Calculated properties

r²SCAN+rVV10 gives Ga₂Al₃Ge₃Te₄ [Pmn2₁, No. 31] a depth of the highest occupied state below the vacuum level in an isolated layer of 4.84 eV, a vacuum level difference across the freestanding monolayer of 0.16 eV, a calculated ΔEg (free-standing 1L − bulk) of 0.00 eV and an isolated-layer net areal moment density m/A of 0 μB per nm².

r2SCAN gives Li₂AgBiO₄ [P2/c, No. 13] a net magnetization of 0.00 μ_B/atom.

r2SCAN predicts that NaHfTaWO₈ [I-4, No. 82] has a volume of 11.5 Å3/atom.

RPBE gives BeZnS2 [P-4m2] a calculated Eg^dir of 3.233 eV.

PBEsol predicts that antifluorite Na2Se [Fm-3m] (at 2 GPa) has a volume of 24.1 Å3/atom. In experiments on Na2Se (Fm-3m) at ambient pressure, the volume is 26.31 Å³/atom (diffraction).

r2SCAN predicts that LiScTiO₄ [P4₁22, No. 91] has a calculated direct band gap of 3.32 eV.

r2SCAN gives fluorite-type AuGa₂ an e-ph coupling constant of 0.573 and a mean free path le of conduction electrons at 300 K of 10.96 nm. In the lab, AuGa2 (Fm-3m) shows an electron–phonon coupling constant of 0.442 (fluorite, single crystal, by McMillan's formula, from measured Tc, assuming mu* = 0.1).

PBEsol gives TiNb2CN2 [I4/mmm] a lowest zone-center optical phonon frequency (negative if imaginary) of 135.5 cm⁻¹.

PBE predicts that the (010) surface of Y2Al2GeSi [Amm2] (6.0 Å film) (remark: doubtful: it includes the strain energy of another functional's geometry) has a surface energy per unit area of 1.28 J/m².

r²SCAN+U predicts that CsMnF₄ [P4/mbm, No. 127] has a ρ of 4.43 g/cm3.

r²SCAN+rVV10 predicts that the (113) surface of Na3TaCl2F6 [P21] has a surface energy per unit area of 0.34 J/m².

a calculation of effective masses (r²SCAN on HSE06's structure, without spin-orbit coupling) gives Ba₇HfSn₆O₂₁ [P4/mmm, No. 123] a ⟨mh*⟩ of 1.96 m_e, an electron density-of-states effective mass of 0.28 m_e, a m*e along the lightest axis of 0.23 m_e, an effective electron mass mn* in the direction of largest mass of 0.66 m_e, a vertical energy gap from the conduction band edge to the next band up of 0.68 eV and a valence-band DOS effective mass of 1.70 m_e.